First-principles data

Ga3SiTe2 (No. 160) was studied in r²SCAN+D4, where its volume per atom equals 27.1 Å³ per atom.
Cr2O5 (No. 59) was studied in r²SCAN+U+rVV10, where its E_form equals -1.68 eV atom⁻¹.
Within MACE-MPA-0 (machine-learned potential), CoGeNiSi (No. 6) ((001) plane strained biaxially by -1%) is found to have a volume per atom of 12.5 Å³ per atom.
C28H30MnN6O8S2 (No. 2) was studied in r²SCAN+rVV10, where its C24 equals 2.0 GPa, its C25 equals 1.4 GPa, its C26 equals -0.3 GPa, its C34 equals -7.3 GPa, its C35 equals -0.1 GPa and its C36 equals -1.7 GPa.
B2Ir2Sr (No. 70) was studied in HSE06 with spin–orbit coupling, where its thermopower S (undoped, a direction, 300 K) equals -15 μV K⁻¹, its thermopower S (undoped, a direction, 600 K) equals -26 μV K⁻¹, its thermopower S (undoped, a direction, 900 K) equals -36 μV K⁻¹, its S_b (undoped, 300 K) equals 10 μV K⁻¹, its S_b (undoped, 600 K) equals 22 μV K⁻¹ and its S_b (undoped, 900 K) equals 33 μV K⁻¹.
CoNiPt2 (P4/mmm) was studied in r²SCAN, where its interband imaginary permittivity ε″ at 0.5 eV equals 24, its interband imaginary permittivity ε″ at 0.75 eV equals 38, its interband imaginary permittivity ε″ at 1 eV equals 41, its interband imaginary permittivity ε″ at 1.25 eV equals 35, its interband imaginary permittivity ε″ at 1.5 eV equals 34 and its interband imaginary permittivity ε″ at 2 eV equals 28.
In experiments on HgO (Imm2), the volume is 16.13 Å³/atom (diffraction). Within MACE-MPA-0 (machine-learned potential), HgO (No. 160) (remark: doubtful: it relaxed to a cell whose proportions differ from the given one's by over 8%) is found to have a volume per atom of 18.7 Å³ per atom.
Within r²SCAN's bands fitted to HSE06's (with spin-orbit coupling), In3Li3Ni4PbTiZr3 (No. 160) (temperature: 300, bands: hse06, carriers: electrons, doping: 19) is found to have a HSE06+SOC band gap of the bands used of 0.62 eV.
Within Meep, on r²SCAN, Ta3NbMo2C2N4 (Amm2) is found to have a wire grid polarizer contrast ratio at 365 nm of 49.8 dB and a pass-axis transmittance of the wire grid at 365 nm of 58 %.
Within LDA, InAl4N2As3 (I-4m2) is found to have a volume per atom of 17.2 Å³ per atom.
Within r²SCAN with spin–orbit coupling, B6Sb (R-3m) is found to have a valence-band spin-splitting energy of 0.00 meV, a VB spin-splitting coefficient α of 0.00 eV Å, a magnitude of the conduction-band spin splitting of 0.00 meV and a conduction band spin splitting parameter α_c of 0.00 eV Å.
Within a test of r²SCAN+U's magnetic order (no splitting calculated), F6FeMn (No. 147) (remark: not an altermagnet) is found to have an average altermagnetic splitting ⟨ΔE⟩ from HSE06 of 0.000 eV.
Within r²SCAN, MoO4Sn (No. 109) (calculated at 600 K) is found to have a phononic part of the thermal conductivity for heat flow along the crystallographic a axis of 11 W m⁻¹ K⁻¹, a lattice thermal conductivity along the b axis of 11 W m⁻¹ K⁻¹ and a c-axis lattice thermal conductivity of 14 W m⁻¹ K⁻¹.
Within r²SCAN with spin–orbit coupling, electrons in the conduction band of CrLaN4Y (No. 11) is found to have a S at carrier concentration 1e+18 cm⁻³ and T = 300 K of -620 μV K⁻¹, a S at carrier concentration 1e+19 cm⁻³ and T = 300 K of -422 μV K⁻¹, a S at carrier concentration 1e+20 cm⁻³ and T = 300 K of -225 μV K⁻¹ and a S at carrier concentration 1e+21 cm⁻³ and T = 300 K of -60 μV K⁻¹.
AsCuPd2 (No. 225) was studied in r²SCAN, where its E_form equals -0.20 eV atom⁻¹.
Within r²SCAN, Pr2Ni2In (P4/mbm) is found to have a bare Drude plasma energy of 3.58 eV, a smallest principal Drude plasma energy ħω_p of 3.24 eV, a lowest plasmon frequency of 12.73 eV, a quasi-static Q_LSPR (−ε_1/ε_2) at 633 nm of 0.09, an α_s (opaque sample) of 38 % and a VLT (10 nm film) of 22 %.
amorphous Mg0.57Si0.43O1.43 was studied in a learned potential, where its mass per unit volume equals 2.700 g/cm3, its number density equals 80.945 atoms/nm³ and its average cation CN equals 4.478.
Na3Ca2AuO6 (C2/m) was studied in r²SCAN, where its C11 equals 175 GPa, its C12 equals 52.9 GPa, its C13 equals 44.2 GPa, its C22 equals 163 GPa, its C23 equals 36.0 GPa and its C33 equals 131 GPa.
Sr4PdPt3 (Pmm2) was studied in r²SCAN, where its DOS(E_F) equals 0.15 per eV per atom.
Within r²SCAN+rVV10, a film of cubic Sc4C3 (110) on tetragonal CuGaS2 (110) is found to have a work of separation per unit area of 2.48 J/m2, a minimum distance across the interface d_min of 1.92 angstrom and an interface dipole barrier of -2.26 eV.
CuFeO5Rh2 (No. 187) was studied in r²SCAN+U, where its volume per atom equals 11.3 Å³ per atom.
MgMn2P2O8F2 (P1) was studied in LAK, where its largest single-site spin moment (m_max) equals 3.749 μ_B.
Within GGA-PBEsol, AgAu4Sn3 (No. 25) (uniaxial [001] strain of +2%) is found to have a min. optical phonon freq. at Γ (imag. as negative) of 25.07 cm^-1.
AlB2-type B2Mg (+3% [1-100]/[11-20] shear strain) was studied in CHGNet 0.3.0 (machine-learned potential) (remark: without LO-TO splitting), where its highest-frequency Γ mode without LO–TO splitting equals 575 cm^-1.
AuFr (No. 225) was studied in r²SCAN, where its G equals 4 GPa and its elastic modulus equals 11 GPa.
C2ErFe (No. 38) was studied in r²SCAN, where its ρ × λ (worst axis) equals 25.3 ×10⁻¹⁶ Ω m².
Within r²SCAN, Au7Cs4Sn2 (No. 166) is found to have a bare Drude plasma energy of 2.34 eV, a smallest principal Drude plasma energy ħω_p of 1.96 eV, an α_s (opaque sample) of 61 %, a VLT (10 nm film) of 41 %, a hyperbolic window width of 0.00 eV and an average imaginary part of the interband relative permittivity (800–2500 nm) of 10.
Within r²SCAN with HSE06 band edges, Si vacancy in 15R-SiC (R3m) (site 3a at 0 0 0.27) is found to have a zero-phonon line (ZPL) for electron capture at q = +2 of 1.47 eV, a relaxation energy for electron capture in charge state +2 of 0.35 eV, a mean energy of the phonons coupled to electron capture by a center of charge +2 of 92 meV, a Huang–Rhys factor (lower bound) for electron capture in the +2 charge state of 3.8, a classical NMP barrier (e⁻ capture, initial charge state +2) of 0.88 eV and an emission maximum assuming radiative electron capture by a center of charge +2 of 1.11 eV.
Cs2TeF6 (P63mc) was studied in r²SCAN, where its shortest Te–F distance equals 1.98 angstrom and its shortest Cs–F distance equals 3.01 angstrom.
FeScZr3 (No. 62) was studied in r²SCAN, where its average Bader volume of Sc equals 14.9 Å^3, its average Bader volume of Zr equals 22.9 Å^3 and its average Bader volume of Fe equals 23.1 Å^3.
Within r²SCAN+rVV10, Si3As4 (P-43m) is found to have a volume per atom of 21.4 Å³ per atom.
Within r²SCAN, Ga6Mg3Zn5 (No. 59) is found to have an E_form of -0.05 eV atom⁻¹.